{"formula": "LiTl2YbCl6", "sg": "P21/c", "xc": "r2SCAN+rVV10", "atomic volume [Å^3/atom]": 25.6}
{"formula": "La3IrGa3Sn2", "sg": "P-62m", "xc": "r2SCAN meta-GGA", "principal component of the electric field gradient at the lanthanum site [×10²¹ V/m²]": -4.65, "La quadrupolar coupling magnitude [MHz]": 23.2, "highest La NQR frequency [MHz]": 4.90, "principal component of the electric field gradient at the gallium site [×10²¹ V/m²]": -8.57, "η_Q(Ga)": 0.04}
{"formula": "Ca2Pd2Au", "sg": "Immm", "xc": "r2SCAN meta-GGA", "imaginary part of the dielectric constant due to interband transitions at 3 eV": 8.0, "imaginary part of the dielectric constant due to interband transitions at 5 eV": 5.7}
{"formula": "Hf2CP", "sg": "R-3m", "xc": "r2SCAN meta-GGA", "η_Q(P)": 0.00}
{"formula": "LaZnIn2", "sg": "Cmcm", "xc": "r2SCAN meta-GGA", "worst-axis ρ_0λ [×10⁻¹⁶ Ω m²]": 47.0}
{"formula": "titania", "sg": "I4_1/amd", "case": "Be_{i} migration, anatase, doubly positive", "xc": "HSE06 hybrid DFT", "ΔE_m for 3D migration [eV]": 1.23}
{"formula": "ordered Sc0.25In0.25Al0.5N", "sg": "R-3m", "case": "under 2.5 GPa pressure", "xc": "r2SCAN meta-GGA", "atomic volume [Å^3/atom]": 10.0}
{"formula": "Mg6Cd2Zn4Te3Se9", "sg": "Pm", "xc": "PBE0", "calculated minimum direct energy gap [eV]": 2.198, "median energy of optical excitations [eV]": 6.964}
{"formula": "strontium metasilicate", "sg": "Pna2_1", "xc": "r2SCAN meta-GGA", "bulk modulus K [GPa]": 63, "measured": "SrSiO3 (Pm-3m): bulk modulus = 211 GPa (diamond-anvil cell P-V data)"}
{"formula": "SrCu3S3", "sg": "P63/m", "xc": "r2SCAN meta-GGA", "principal component of the electric field gradient at the strontium site [×10²¹ V/m²]": -2.97, "η_Q(Sr)": 0.00, "Sr quadrupolar coupling magnitude [MHz]": 21.9, "highest Sr NQR frequency [MHz]": 3.65, "principal component of the electric field gradient at the copper site [×10²¹ V/m²]": 4.82, "η_Q(Cu)": 0.47}
{"formula": "diamond cubic Si", "sg": "Fd-3m", "case": "Au on Si's site next to Ga on Si's site", "xc": "HSE06 hybrid DFT", "charge-state transition level (0/+) referenced to the VBM [eV]": 0.20, "donor ionization energy (0/+) [eV]": 0.94, "acceptor ionization energy (-/0) [eV]": 0.68, "charge-state transition level (-/0) under the CBM [eV]": 0.47, "charge-state transition level (2-/-) referenced to the VBM [eV]": 1.09, "charge-state transition level (2-/-) under the CBM [eV]": 0.05}
{"formula": "YAg(SO4)2", "sg": "P2_1/m", "xc": "r2SCAN meta-GGA", "dimensionless Fröhlich coupling strength for electrons": 3.49, "e⁻ polaron binding energy [meV]": 159, "m*_pol (electron) [m0]": 1.3, "dimensionless Fröhlich hole–phonon coupling constant": 8.51, "average energy of the polar longitudinal-optic modes [meV]": 44}
{"formula": "Zr2Zn2C", "sg": "R-3m", "xc": "r2SCAN meta-GGA", "DOS at the Fermi level [per eV per atom]": 0.29}
{"formula": "MgCo6AsP3 (011)", "sg": "Amm2", "case": "terminated by Mg over 2 Co and, on the other side, terminated by Co over AsP", "xc": "r2SCAN meta-GGA", "surface energy γ̄ (mean of top and bottom surfaces) [J/m2]": 1.81, "isotropic part of the mean tensile surface stress [N/m]": 2.6}
{"formula": "ZnInPS", "sg": "R3m", "case": "Li_{Zn}", "xc": "r2SCAN with HSE06 band edges", "acceptor ionization energy (-/0) [eV]": 0.05, "charge-state transition level (-/0) under the CBM [eV]": 1.64}
{"formula": "La2Au4Zn3Ge", "sg": "P-4m2", "xc": "r2SCAN meta-GGA", "L*": 84, "colour parameter a*": 0.00, "b*": 7, "CIELAB chroma C*": 7}
{"formula": "Sr4SnBiO", "sg": "Cmcm", "xc": "r2SCAN+rVV10", "Fermi-level DOS including spin-orbit effects [per eV per atom]": 0.51}
{"formula": "CeFeCo", "sg": "Imma", "xc": "r2SCAN meta-GGA", "bulk modulus K [GPa]": 98}
{"formula": "PbFCl-type BaHCl(001)/cubic In2O3(100)", "xc": "r2SCAN+rVV10 with HSE06 band edges", "valence band offset E_v(BaHCl) − E_v(In2O3) [eV]": 1.33, "conduction band offset E_c(BaHCl) − E_c(In2O3) [eV]": 3.16}
{"formula": "AgZnVO4", "sg": "I-4", "xc": "SevenNet-0 (machine-learned potential)", "atomic volume [Å^3/atom]": 16.1}
{"formula": "Zr2CoAl3", "sg": "P6_3/mmc", "xc": "r2SCAN meta-GGA", "magnetization M [μB per atom]": 0.42}
{"formula": "Bi5Ru2O12", "sg": "C2/m", "xc": "r2SCAN meta-GGA", "magnetization M [μB per atom]": 0.00}
{"formula": "Ag3AsSe3", "sg": "R3c", "xc": "r2SCAN meta-GGA", "energy offset between the first and second valence bands [eV]": 1.19}
{"formula": "CoHf3Se6", "sg": "R-3", "xc": "r2SCAN meta-GGA", "⟨q_Bader⟩(Co) [e]": 0.61, "⟨q_Bader⟩(Hf) [e]": 1.97, "⟨q_Bader⟩(Se) [e]": -1.09}
{"formula": "LiCdNbO4", "sg": "Cmcm", "xc": "r2SCAN + spin-orbit coupling", "spin splitting ΔE_VB [meV]": 0.00, "valence-band linear Rashba/Dresselhaus spin-splitting coefficient [eV Å]": 0.00, "spin-orbit-induced spin splitting in the conduction band [meV]": 0.00, "conduction band spin splitting parameter α_c [eV Å]": 0.00}
{"formula": "C2H6N4O", "sg": "P2_1/c", "xc": "r2SCAN+rVV10", "principal component of the electric field gradient at the oxygen site [×10²¹ V/m²]": 11.9, "η_Q(O)": 0.96, "O quadrupolar coupling magnitude [MHz]": 7.38, "highest O NQR frequency [MHz]": 1.97}
{"formula": "ZrAu2AsP", "sg": "Pmmn", "xc": "r2SCAN+rVV10", "atomic volume [Å^3/atom]": 17.7}
{"formula": "Bi2OS2", "sg": "P4/nmm", "case": "[001]–[100] shear strain: +2.25%", "xc": "HSE06+D3", "average nearest-neighbor distance [Å]": 2.473, "shortest O–neighbor distance in the first coordination shell [Å]": 2.321, "distance from O to its farthest first-shell neighbor [Å]": 2.333}
{"formula": "potassium tetrabromoindate", "sg": "Pnna", "xc": "r2SCAN+rVV10", "44 component of the elastic stiffness tensor in Voigt notation [GPa]": 4.9, "55 component of the elastic stiffness tensor in Voigt notation [GPa]": 3.6, "66 component of the elastic stiffness tensor in Voigt notation [GPa]": 8.9}
{"formula": "Sc6Co2Au", "sg": "Immm", "xc": "r2SCAN meta-GGA", "DOS at the Fermi level [per eV per atom]": 0.84}
{"formula": "ScZr2Nb", "sg": "P4/mmm", "xc": "r2SCAN meta-GGA", "logarithmic volume derivative of the magnetic moment": 1.47, "hydrostatic bulk modulus [GPa]": 84.0}
{"formula": "La2CuS4", "sg": "P2_1/c", "case": "electron carriers", "xc": "r2SCAN + spin-orbit coupling", "Seebeck coefficient S at T = 600 K and doping concentration 1e+18 cm⁻³ [μV/K]": -740, "Seebeck coefficient S at T = 600 K and doping concentration 1e+19 cm⁻³ [μV/K]": -541, "Seebeck coefficient S at T = 600 K and doping concentration 1e+20 cm⁻³ [μV/K]": -343, "Seebeck coefficient S at T = 600 K and doping concentration 1e+21 cm⁻³ [μV/K]": -144}